Calculations on rhombohedral Pb₂TiBiSe₆ (R-3, No. 148) with PBEsol yield a volume of 27.7 Å³ per atom.
With r2SCAN+rVV10, we obtain for monoclinic Rb₂U₂ZrS₆ (C2/m, No. 12) a volume of 28.8 Å³ per atom.
Calculations on cubic W₃Pb (Pm-3n, No. 223) with AM05 yield a volume of 16.8 Å³ per atom.
With r2SCAN, we obtain for Ni3Pt4 (I4/mmm) a volume of 13.4 Å³ per atom.
Calculations on tetragonal La₅AgSe₈ (I-4, No. 82) with SCAN0 yield a volume of 26.4 Å³ per atom.
Calculations on Ca3C3Te (P-6m2) with r2SCAN yield a volume of 20.5 Å³ per atom.
With PBEsol, we obtain for GaSe (F-43m) a volume of 27.9 Å³ per atom. When GaSe (P63/mmc) is measured, the volume is 24.13 Å³/atom (diffraction).
Calculations on InSnSe2 (I4mm) with r2SCAN+rVV10 yield a volume of 25.7 Å³ per atom.
Calculations on Mn5AlSi4 (P4/mmm) with PET-OMat-S (machine-learned potential) (remark: doubtful: it relaxed to a cell whose proportions differ from the given one's by over 8%) yield a volume of 11.5 Å³ per atom.
With rev-vdW-DF2, we obtain for monoclinic ordered Sn₀.₅Ge₀.₅S₀.₂₅Se₀.₇₅ (Pm, No. 6) ((001) in-plane biaxial strain of +2%) a volume of 26.7 Å³ per atom.
Calculations on trigonal MnReSbO₇ (P-3, No. 147) with r2SCAN+U+rVV10 yield a volume of 14.0 Å³ per atom.
With r2SCAN, we obtain for rock-salt CdS ((111) in-plane biaxial strain of +2%) a volume of 20.8 Å³ per atom. When unstrained CdS (F-43m) is measured, the volume is 24.81 Å³/atom (diffraction).